First-principles data

Mo2SSe3 [Pmc21], sheet, 2 layers
functional: MACE-MPA-0+D3(BJ) (machine-learned potential)
cleaving energy: 0.53 J m⁻²

ZnNi2WO6 [R3]
functional: r²SCAN+U and HSE06
ε_inf: 4.75
phonon contribution to the static permittivity: 14.2
index of refraction (n): 2.18
optical birefringence: 0.075
sub-bandgap reflectance: 0.138
clamped-ion polarisability: 14.0 Å³ per formula unit

Zr2In9 [P-3m1]
functional: r2SCAN meta-GGA
absorptive part of the interband relative permittivity at 0.5 eV: 64
absorptive part of the interband relative permittivity at 0.75 eV: 51
absorptive part of the interband relative permittivity at 1 eV: 37
absorptive part of the interband relative permittivity at 1.25 eV: 34
absorptive part of the interband relative permittivity at 1.5 eV: 37
absorptive part of the interband relative permittivity at 2 eV: 30

MgMn2(PO4)2 [C2/c]
functional: r²SCAN+U shifted to the HSE06 gap
long-wavelength refractive index: 1.68
ε_inf: 2.82
index of refraction n for 589 nm light: 1.69
long-wavelength Δn: 0.003
refractive-index anisotropy at 589 nm: 0.003
V-number: 63

Bi14MoO24 [P1]
functional: r2SCAN meta-GGA
average volume of bismuth atoms by Bader partitioning: 20.5 Å^3
average volume of molybdenum atoms by Bader partitioning: 11.4 Å^3
average volume of oxygen atoms by Bader partitioning: 15.3 Å^3

CaFeSbO5 [C2/c]
functional: r²SCAN+U
enthalpy of formation: -2.18 eV per atom

Ba3Pr2UAs6 [C2/m]
functional: r²SCAN+rVV10
electron DOS effective mass: 9.7 m0
conduction-band effective DOS at 300 K: 7.6e+20 cm^-3
energy of the next conduction band above the lowest one: 0.08 eV
hole effective mass: 1.1 m0
m*_DOS,h: 2.2 m0
effective density of states for holes at T = 300 K: 8.1e+19 cm^-3

ScRuAl3 [Pm-3m]
functional: r2SCAN meta-GGA
unscreened free-carrier plasma energy ħω_p: 3.71 eV
energy of the lowest-lying plasmon: 17.42 eV
αs (opaque sample): 49 %
visible light transmittance of a 10 nm film: 26 %
⟨ε2^inter⟩ (800–2500 nm): 18

alpha-quartz SiO2 [P3221], S on O's site next to Sn on Si's site
functional: PBE0
remark: S_O–Sn_Si(+3) may not be converged
trap level Et − Ev (3+/+): 1.46 eV

SrMgCuGa2 [Imm2]
functional: r2SCAN meta-GGA
average volume of strontium atoms by Bader partitioning: 19.5 Å^3
average volume of magnesium atoms by Bader partitioning: 7.6 Å^3
average volume of copper atoms by Bader partitioning: 24.6 Å^3
average volume of gallium atoms by Bader partitioning: 26.5 Å^3

TiPt2Zn2Ga [Pmc2_1]
functional: r2SCAN meta-GGA
unscreened plasma frequency: 2.93 eV
root-mean-square Fermi velocity: 4.11 ×10⁵ m/s
product of electrical resistivity ρ and carrier mean free path λ: 25.5 ×10⁻¹⁶ Ω m²
min. plasma freq.: 1.52 eV
maximum plasma frequency: 4.30 eV
ρ × λ (best axis): 13.2 ×10⁻¹⁶ Ω m²

CaY2Au4Al [R-3m]
functional: r2SCAN meta-GGA
colour parameter L*: 81
a* coordinate in CIELAB color space: -2
CIELAB b*: 2
chroma in the CIE L*a*b* colour space: 3

TaSe4 [P4/mcc]
functional: r²SCAN+rVV10
ρ: 7.37 g/cm3
formation energy with respect to competing phases: 41 meV per atom
cohesive energy Ec: 4.40 eV per atom
density of states at the Fermi energy: 0.23 per eV per atom

Hf2Nb4Al3C3 [C2/c]
functional: r2SCAN meta-GGA
Hf 5d partial density of states at the Fermi level per eV per Hf atom: 0.38
Nb 4d partial density of states at the Fermi level per eV per Nb atom: 0.56
Al 3p partial density of states at the Fermi level per eV per Al atom: 0.14
C 2p partial density of states at the Fermi level per eV per C atom: 0.067

niobium digermanide [P6_222]
functional: r2SCAN meta-GGA
resistivity ρa at T = 300 K: 65 uOhm cm
c-axis resistivity at 300 K: 46 uOhm cm
measured: resistivity 54 μΩ cm (in the basal plane, 300 K, PPMS resistivity), resistivity 29 μΩ cm (along c, 300 K, PPMS resistivity)

yttrium dodecaboride(331) [Fm-3m]
functional: r2SCAN meta-GGA
workfunction: 3.90 eV
measured: YB12 (Fm-3m): work function 4.6 eV

Na2TlLaBr6 [R3]
functional: r²SCAN+rVV10
average volume of sodium atoms by Bader partitioning: 9.6 Å^3
average volume of thallium atoms by Bader partitioning: 33.4 Å^3
average volume of lanthanum atoms by Bader partitioning: 22.3 Å^3
average volume of bromine atoms by Bader partitioning: 42.6 Å^3

lead hexacyanoferrate(II) [P-3]
functional: r²SCAN+rVV10
E_hull: 207 meV per atom
cohesive energy Ec: 5.58 eV per atom
ρ: 4.50 g/cm3
formation enthalpy with spin-orbit coupling: 0.210 eV per atom

Hf4Zr3In [Immm]
functional: r2SCAN meta-GGA
C11: 134 GPa
C12: 92.5 GPa
C13: 85.1 GPa
C22: 138 GPa
C23: 80.5 GPa
C33: 136 GPa

amorphous Si65Al25B10 oxynitride with 50% N
functional: r²SCAN+rVV10
remark: a learned potential made the glass
mass density: 2.819 g/cm3
Young modulus: 161.668 GPa
mean cationic coordination number ⟨CN⟩: 3.976
average distance between bonded atoms: 1.717 angstrom
formation energy: -1.953 eV per atom

CaMgIn [P4/nmm]
functional: r2SCAN meta-GGA
abs(CQ) for Mg: 2.70 MHz
frequency of the uppermost Mg NQR line: 0.809 MHz
main component Vzz of the EFG tensor at In: -5.95 ×10²¹ V/m²
EFG asymmetry parameter η at the In site: 0.00
abs(CQ) for In: 111 MHz
frequency of the uppermost In NQR line: 18.5 MHz

TiO2 [C2/c]
functional: HSE06 hybrid DFT
computed Eg: 4.84 eV
measured: TiO2 (TiO2(B)): band gap 3.0 eV (n-type)

Sr5Al2Bi [I4/mcm]
functional: r2SCAN meta-GGA
resistivity–mean free path product along the worst axis: 85.7 ×10⁻¹⁶ Ω m²
degree of transport spin polarisation: 1 %

Ac2CoRhO6 [P2_1/c]
functional: r²SCAN+U
m(Co): 2.60 Bohr magnetons
m(Rh): 0.57 Bohr magnetons

Y2ZrO5 [Pnma], electrons as charge carriers
functional: HSE06+SOC
300 K Seebeck coefficient when doped to 1e+18 carriers per cubic centimeter: -455 μV/K
300 K Seebeck coefficient when doped to 1e+19 carriers per cubic centimeter: -261 μV/K
300 K Seebeck coefficient when doped to 1e+20 carriers per cubic centimeter: -97 μV/K

NaMgPS4 [I-4]
functional: r²SCAN+rVV10
ρ: 1.95 g/cm3
formation energy with respect to competing phases: 67 meV per atom
cohesive energy Ec: 3.62 eV per atom

C12H14B2F8N2 [P2_1/c]
functional: r²SCAN+rVV10
occupation n_2p per N atom: 3.1
mean energy of the filled nitrogen 2p states measured from the valence band edge: -5.90 eV
occupation n_2p per F atom: 5.6
mean energy of the filled fluorine 2p states measured from the valence band edge: -3.03 eV

La7Co2Ga2 [Cmmm]
functional: r2SCAN meta-GGA
Bader partial charge averaged over La sites: 0.89 e
Bader partial charge averaged over Co sites: -1.72 e
Bader partial charge averaged over Ga sites: -1.39 e

Pd6AuSn [P-6m2]
functional: BLYP
remark: doubtful: it includes the strain energy of another functional's geometry
enthalpy of formation: -0.14 eV per atom

La3Si4 [Immm]
functional: r2SCAN meta-GGA
remark: metallic, and in good metals electrons carry most of the heat
B/G ratio: 1.59
longitudinal speed of sound: 5.23 km s⁻¹
transverse elastic wave velocity vt: 3.06 km s⁻¹
Debye velocity: 3.39 km s⁻¹
θ_Debye: 350 K
κph,min: 0.76 W/mK

Tl2PuCl6 [C2/m]
functional: HSE06 hybrid DFT
computed Eg: 2.44 eV

Ti2AlC MAX phase [P6_3/mmc]
functional: rev-vdW-DF2
lattice parameter a: 3.056 angstrom
lattice constant c: 13.663 angstrom
measured: a = 3.04 Å (Cr2AlC type)